Rh6Zn5Sn in Cmmm by r2SCAN meta-GGA → elastic constant (C44) 108 GPa, elastic constant (C55) 109 GPa, elastic constant (C66) 59.8 GPa
BaTe3 in P-421m, interstitial H atom by HSE06 hybrid DFT → transition level above valence band (+1/-1) 0.91 eV, transition level below conduction band (+1/-1) 0.59 eV
Pnma Sb2S3(100) on I-4 ZnIn2Se4(100) by r²SCAN+rVV10 → work of separation 0.14 J/m², shortest distance across 3.30 Å, interface dipole -0.01 eV
K2SiP2 in Ibam by r²SCAN with spin–orbit coupling → undoped carriers of each sign (900 K) 1.7e+16 per cm³
AuIrSe2 in R-3m by r²SCAN with spin–orbit coupling (remark: The undoped crystal's own electrons and holes change the coefficient by 10 μV/K or more up to 10¹⁸ per cm³ at 600 K and up to 10¹⁹ at 900 K, and the second set's often at heavier doping and lower temperature too. Those values, of which some even have their sign reversed, hang on the gap, and on giving electrons and holes the same relaxation time. r2SCAN usually makes a gap too narrow. HSE06 gives these bands a gap of 1.40 eV) → undoped Seebeck coefficient (a, 600 K) -462 μV/K, undoped Seebeck coefficient (a, 900 K) -332 μV/K, undoped Seebeck coefficient (c, 600 K) -284 μV/K, undoped Seebeck coefficient (c, 900 K) -219 μV/K
Hf3Ir5B2 in P4/mbm by HSE06 with spin–orbit coupling → undoped Seebeck coefficient (a, 300 K) -17 μV/K, undoped Seebeck coefficient (a, 600 K) -34 μV/K, undoped Seebeck coefficient (a, 900 K) -50 μV/K, undoped Seebeck coefficient (c, 300 K) 0 μV/K, undoped Seebeck coefficient (c, 600 K) 0 μV/K, undoped Seebeck coefficient (c, 900 K) -1 μV/K
Ti5CrSb2 in I4/mcm by r2SCAN meta-GGA → magnetic moment 0.00 μB per atom
BiNiIO6 in P-31c by r²SCAN shifted to the HSE06 gap → onset of direct absorption at 1 per μm 3.24 eV, computed onset above band gap 0.25 eV, onset of direct absorption at 10 per μm 3.51 eV, direct absorption at 589 nm 0.00 per μm, efficiency of an ideal solar cell 0.5 μm thick by direct absorption 2.4 %
Sc2IrAl3 in P63/mmc by r2SCAN meta-GGA → reflectance (450 nm) 46 %, reflectance (550 nm) 56 %, reflectance (633 nm) 56 %, reflectance (650 nm) 57 %
Ge2SiAs3 in C2/m by r²SCAN+rVV10 → bulk over shear modulus 1.39, longitudinal sound speed 3.73 km/s, transverse sound speed 2.26 km/s, mean sound speed 2.49 km/s, Debye temperature 260 K, minimum lattice thermal conductivity 0.56 W/(m K)
La3Ge2Cl in Immm by r2SCAN meta-GGA → interband ε2 (0.5 eV) 28, interband ε2 (0.75 eV) 20, interband ε2 (1 eV) 16, interband ε2 (1.25 eV) 13, interband ε2 (1.5 eV) 11, interband ε2 (2 eV) 8.8
LaCo5 in Imma, (011) slab, top layer a half layer of Co, then La by r2SCAN meta-GGA → surface energy 1.60 J/m²
SrPd2Si2 in P4/nmm by HSE06 hybrid DFT → lowest optical phonon at the zone centre (negative if imaginary) 78.26 cm⁻¹
Y2MgZn3Ga4 in P-4m2 by r2SCAN meta-GGA → field gradient Vzz (Y) 4.34 ×10²¹ V/m², field gradient's asymmetry (Y) 0.41, field gradient Vzz (Mg) -0.81 ×10²¹ V/m², field gradient's asymmetry (Mg) 0.00, quadrupole coupling size (Mg) 3.89 MHz, highest NQR line (Mg) 1.17 MHz
BiCrTaO6 in Cmm2 by HSE06 hybrid DFT → computed least direct gap 1.35 eV, computed band gap with spin-orbit coupling 0.85 eV
Ag2CdSnSeS3 in Cm, N at the S position, Wyck. 2a, frac. coords. 0.86 0 0.72 by r²SCAN+rVV10 with HSE06 band edges → unpaired electrons (charge 0) 1, unpaired electrons (charge -1) 0.00
ZnGaAsS in R3m by G₀W₀@r²SCAN (with r²SCAN's spin-orbit coupling added) → computed least direct gap by G0W0 with spin-orbit coupling 2.11 eV, computed excess of the least direct gap over the band gap by G0W0 with spin-orbit coupling 0.00 eV
Li2MnBr4 in Cmmm by r²SCAN+U → Neel temperature 3.9 K, mean field temperature 6.5 K, Curie Weiss temperature -1.7 K, magnon bandwidth 1.4 meV, fastest magnon speed 0.36 km/s, slowest magnon speed 0.15 km/s
Cs4UO5 in I4/m by r2SCAN meta-GGA → nearest neighbours (U–O) 2.00 Å, nearest neighbours (Cs–O) 2.79 Å
Nb2BN in Cmcm by r2SCAN meta-GGA → reflectance (450 nm) 47 %, reflectance (550 nm) 47 %, reflectance (633 nm) 50 %, reflectance (650 nm) 50 %
Cd2TeSe in P-4m2 by r²SCAN and r²SCAN+rVV10 → highest polar longitudinal frequency 191 cm-1; vs measured: CdSe0.5Te0.5 (alloy, wurtzite, P63mc): zone-centre LO phonon = 194 cm⁻¹ (single crystal, 300 K, CdSe-like mode, average of A1 and E1, far-infrared reflectivity)
PtSn(10-11) [P63/mmc] on Ag3AsS3(11-20) [R3c] by r²SCAN+rVV10 with HSE06 band edges (remark: this method failed a lab check: a barrier's change between two metals on one substrate) → electron barrier 1.24 eV, hole barrier 0.538 eV
Zr6Fe16Si7 in I4/mmm by r2SCAN meta-GGA → density 6.88 g/cm³
Pt3Li2 in P-3m1 by r2SCAN meta-GGA → formation energy -0.51 eV per atom
Ti2Ni2Zn3 in R-3m by r2SCAN meta-GGA → colour CIELAB (L*) 77, colour CIELAB (a*) 6, colour CIELAB (b*) 7, colour CIELAB (C*) 9
orthorhombic BiSbSe3 in Pnma, Se vacancy, Wyckoff position 4c at (0.21, 0.25, 0.3) by DD-RSH-CAM (remark: further charges may be stable) → transition level above valence band (+2/0) 1.12 eV, transition level below conduction band (+2/0) 0.16 eV
Li2BaSnSe4 in I-42m by r²SCAN+rVV10 → computed band gap 2.06 eV; vs measured: band gap = 2.18 eV (powder)
MgAl2GeN4 in Pmn21 by TASK → computed excess of the least direct gap over the band gap in TASK 0.00 eV
HfMoC2 in P63/mmc by DFT-LDA → computed band gap 0.00 eV
hexagonal La2O3 in P-3m1, N–vacancy complex (N_O–V_O) by PBE0 (remark: the host may rearrange around N_O–v_O(+8); N_O–v_O(+8) may not be converged; N_O(+6) may not be converged; a level of N_O–v_O may be missing) → binding energy (positive if they attract) (N_O(+6) + v_O(+2) → N_O–v_O(+8)) -0.63 eV
CdPaI2F6 in Cmmm by r²SCAN+rVV10 → field gradient Vzz (Cd) -14.5 ×10²¹ V/m², field gradient's asymmetry (Cd) 0.23, field gradient Vzz (I) -63.9 ×10²¹ V/m², field gradient's asymmetry (I) 0.70, quadrupole coupling size (I) 1063 MHz, highest NQR line (I) 295 MHz
MgZn3S4 in P-43m, S vacancy by r²SCAN with HSE06 band edges → zero phonon line (electron capture at charge +1) 1.87 eV, mean phonon energy (electron capture at charge +1) 17 meV, classical barrier to nonradiative capture (electron capture at charge +1) 0.09 eV